Task: estimate the PET-OMAD-S (machine-learned potential) result for Ga2Li3 (R-3m, No. 166).
Answer: atomic volume 14.7 A^3/atom
Measurements on it find a volume of 15.30 Å³/atom (diffraction).

Q: What does DFT (r2SCAN) give for γ-TiCu (P4/nmm) (at 6 GPa)?
A: The atomic volume is 13.6 A^3/atom.
Experiment gives TiCu (P4/nmm) at ambient pressure a volume of 14.22 Å³/atom (diffraction).

Q: What does hybrid DFT (HSE06) give for Ti3HfSr4O12 (Cmmm, No. 65)?
A: The atomic volume is 12.4 A^3/atom.

Q: What does PET-OMat-S (machine-learned potential) give for AlCuIrRu (P4mm, No. 99)?
A: The atomic volume is 13.5 A^3/atom.

Task: estimate the AM05 result for YGaN2 (P-4m2) (at 2.5 GPa).
Answer: atomic volume 14.2 A^3/atom

Q: What does DFT (r2SCAN) give for Na3CaZnFe3O8 (P-4)?
A: The atomic volume is 13.5 A^3/atom.

Task: estimate the vdW-DF-cx result for Al2MgH8 (C2, No. 5).
Answer: atomic volume 10.8 A^3/atom

Q: What does DFT (PBEsol) give for defect chalcopyrite Al2CdSe4 (I-4, No. 82)?
A: The atomic volume is 25.3 A^3/atom.
Measurements on it find a volume of 25.20 Å³/atom (diffraction).